{"compound": "PtLa2Ge2", "space_group": "C2/m", "method": "r2SCAN meta-GGA", "mean interband ε2 from 800 to 2500 nm": 24}
{"compound": "hcp Ru", "system": "+1.6% equibiaxial strain in (0001), other strain components zero", "method": "GFN1-xTB (tight binding)", "remark": "without LO-TO splitting", "top optical phonon [cm-1]": 184}
{"compound": "AuPdMg6", "space_group": "I4/mmm", "method": "r2SCAN meta-GGA", "field gradient's asymmetry (Pd)": 0.00}
{"compound": "vaterite-type LuBO3", "space_group": "C2/c", "method": "r2SCAN meta-GGA", "volume [Å³/atom]": 10.4, "observed": "LuBO3 (R-3c): volume = 11.31 Å³/atom (diffraction)"}
{"compound": "LaB6 on CdTe(001)", "method": "r2SCAN meta-GGA", "interface energy [J/m²]": 0.82}
{"compound": "CuGeO3", "space_group": "P2_1/c", "system": "at T = 600 K", "method": "r2SCAN meta-GGA", "cubic forces at classical thermal displacements percent of harmonic": 20, "four phonon percent of heat carrying phonons scattering": 9, "tunnelling percent of conductivity": 12}
{"compound": "Sn4In4Ag", "space_group": "I-42m", "method": "r2SCAN meta-GGA", "interband ε2 (0.5 eV)": 100, "interband ε2 (0.75 eV)": 82, "interband ε2 (1 eV)": 50, "interband ε2 (1.25 eV)": 44, "interband ε2 (1.5 eV)": 49, "interband ε2 (2 eV)": 19}
{"compound": "CH8AsN3O4", "space_group": "P21/c", "method": "HSE06+D3", "lattice constant a [Å]": 6.023, "lattice constant b [Å]": 13.47, "lattice constant c [Å]": 7.757, "density [g/cm³]": 2.122, "mean distance to the nearest neighbour [Å]": 1.135, "β of the conventional cell [°]": 91.74, "observed": "a = 6.157, b = 13.705, c = 7.721 Å (single crystal, 295 K, single-crystal X-ray diffraction, on the paper's own axes)"}